First-principles data

Formula; Symmetry; System; Functional; Remark; Result; expt.
AlN, doped with 10^15.7 cm⁻³ Mg and 10^19 cm⁻³ In, grown at 900 °C with anion share 1 and 10^0 bar of hydrogen, annealed at 850 °C; -; -; VASP (PBEsol with hybrid band edges); hydrogen from H2 or its compound with the anion, whichever gives it the lower chemical potential; acceptor level measured from the valence-band edge 1.22 eV; -
TiSiC2; P-4m2; -; GW (G0W0 from PBE); doubtful: the step to a band edge, which was taken from another method's bands, may not hold here; calculated Eg (direct) 1.102 eV; -
potassium selenide (K2Se); P42/mnm, tetragonal; -; r2SCAN+rVV10; -; formation energy from the elements -1.17 eV/atom; K2Se (Fm-3m): formation enthalpy -394 kJ/mol (298 K, thermochemical tables)
As3Cs3GeLi2; R32, rhombohedral; -; r2SCAN+rVV10; -; total magnetic moment per atom 0.00 Bohr magnetons per atom; -
GaH4InRb2; Pmma, orthorhombic; -; DFT (r2SCAN); -; "ρ 3.41 g/cm3; energy relative to competing phases 14 meV per atom; energy of cohesion 2.27 eV/atom"; -
GaO6SbSr2; I4/m, tetragonal; -; DFT (r2SCAN); -; "effective hole mass mh* along the direction of largest mass 2.62 m_0; energy separation to the next band at the valence band maximum 0.00 eV; minimum direct CB1–CB2 splitting near the CBM 3.89 eV; smallest separation ΔE_min to the next band for near-edge hole states 0.00 eV"; -
AlAs2Ga; P-4m2, tetragonal; at the lattice parameters of GaAlP2; DFT (PBEsol); -; softest optical mode frequency at q = 0 (negative if unstable) 53.61 1/cm; -
Au3PSe; R3m, rhombohedral; -; rev-vdW-DF2; -; "ρ 10.84 g/cm3; energy relative to competing phases 2 meV per atom; DOS(EF) 0.13 per eV per atom"; -
threefold-coordinated oxygen vacancy adjacent to Sc in HfO2 at Δμ(O) = −2 eV; -; -; VASP (HSE06 single points, Freysoldt); -; "trap depth of the first electron 1.75 eV; ionic relaxation energy for the first excess electron 1.19 eV; binding energy 0.917 eV"; -
carbon (C); Fd-3m, cubic; under 12 GPa pressure; PET-OMAD-S (machine-learned potential); without LO-TO splitting; top zone-centre optical mode 1312 1/cm; C (diamond, Fd-3m) at ambient pressure: highest zone-centre phonon 1332 cm⁻¹ (single crystal, Raman)
AlHfOs2; Fm-3m, cubic; -; DFT (r2SCAN); -; calculated energy band gap 0.00 eV; -
rock-salt calcium selenide; -; biaxial ε∥ = -3%, (001) plane; DFT (PBEsol); -; "softest optical mode frequency at q = 0 (negative if unstable) 161.2 1/cm; Tr(κL)/3 at room temperature 20.32 W m⁻¹ K⁻¹; lattice contribution to the thermal conductivity normal to the c axis at room temperature 23.26 W m⁻¹ K⁻¹; κph ∥ c at room temperature 14.43 W m⁻¹ K⁻¹; isotopically pure lattice thermal conductivity κ_pure at room temperature, averaged over x, y and z 22.05 W m⁻¹ K⁻¹"; -
diamminenickel(II) iodide (Ni(NH3)2I2); Imm2, orthorhombic; -; r2SCAN+rVV10; -; V/N 15.8 Å3/atom; -
ThIrGa; P-62m; -; DFT (r2SCAN); -; "ρ 13.31 g/cm3; energy of cohesion 6.29 eV/atom; DOS(EF) 0.57 per eV per atom"; -
Al2CuRu3; P-3m1, trigonal; at the lattice parameters of NbRu3Al2; optB88-vdW; -; mean density of states in a window of roughly ±0.2 eV centred on EF 1.259 states/eV per atom; -
AlFeO6Rh2; P-6m2, hexagonal; -; r2SCAN+U; -; ρ 6.17 g/cm3; -
B3N3O4Si2; Cm, monoclinic; nonmagnetic calculation; DFT (r2SCAN); -; formation energy from the elements -2.16 eV/atom; -
KAl2Ge2; Pnma; -; DFT (r2SCAN); -; "ρ 3.35 g/cm3; energy of cohesion 3.31 eV/atom; DOS(EF) 0.32 per eV per atom"; -
S3SeW2; P2/m, monoclinic; two-dimensional structure, 1-layer-thick film; PET-OMat-S+D3(BJ) (machine-learned potential); -; cleaving energy 0.54 J/m^2; -
BN; P63/mmc; -; DFT (r2SCAN); -; "ρ 2.21 g/cm3; energy relative to competing phases -1241 meV per atom; energy of cohesion 6.87 eV/atom"; density 2.25 g/cm³ (layered, graphite-like), cohesive energy 6.6 eV per atom (hexagonal)
3R-zirconium dichloride; -; two-dimensional structure, 5L; PBE+D3(BJ); -; cleaving energy 0.33 J/m^2; -
3C-silicon carbide; -; biaxial ε∥ = +1%, (110) plane; revPBE+D3; -; calculated Eg (direct) 4.432 eV; unstrained SiC (cubic, F-43m): smallest direct gap 6.0 eV (300 K)
Fe3MnN5Si; Cc, monoclinic; -; DFT (r2SCAN); -; V/N 10.9 Å3/atom; -
AuCuGe2; P-3m1; -; DFT (PBEsol); -; K0 108 GPa; -
F6Na2NiPd; P21/c, monoclinic; -; DFT (PBE); -; calculated minimum vertical gap between the valence and conduction bands 1.22 eV; -
Cu13Li5Ni2; R-3m, rhombohedral; -; DFT (r2SCAN); -; total magnetic moment per atom 0.00 Bohr magnetons per atom; -
ScNbO4; Pnc2; -; hybrid DFT (HSE06); -; calculated minimum vertical gap between the valence and conduction bands 4.92 eV; ScNbO4 (P2/c): optical gap 4.8 eV (from a fit with excitons, not a Tauc plot, at room temperature, by diffuse reflectance, on a powder)
Al3P2Sb; I-4m2, tetragonal; -; DFT (PBEsol); without LO-TO splitting; top zone-centre optical mode 410 1/cm; -
Cs2NiO2; I4/mmm; -; DFT (r2SCAN); -; "max. atomic moment 1.27 μ_B; magnetic polarization J 0.00 T"; -
PtNiGeSi; Pmc21; -1% biaxial strain in the (001) plane; PET-OMat-S (machine-learned potential); -; V/N 14.4 Å3/atom; -
AlCs2F6In; Fm-3m, cubic; -; the Bethe-Salpeter equation (on r2SCAN's bands); -; "total oscillator strength per unit volume of the lowest-energy bright exciton 13.42 per nm³; singlet–triplet exchange splitting of the lowest exciton 1863.4 meV; oscillator strength of the first bright exciton along its strongest polarization direction 13.4 per nm³; BSE-calculated electron–hole binding energy of the lowest-lying spin-singlet exciton 1.438 eV; energy of the first bright exciton relative to the lowest singlet exciton 0.000 meV; offset above S1 of the lowest singlet exciton that is not optically dark 0.000 meV"; -
AuRu; P-6m2, hexagonal; -; DFT (r2SCAN); without LO-TO splitting; top zone-centre optical mode 201 1/cm; -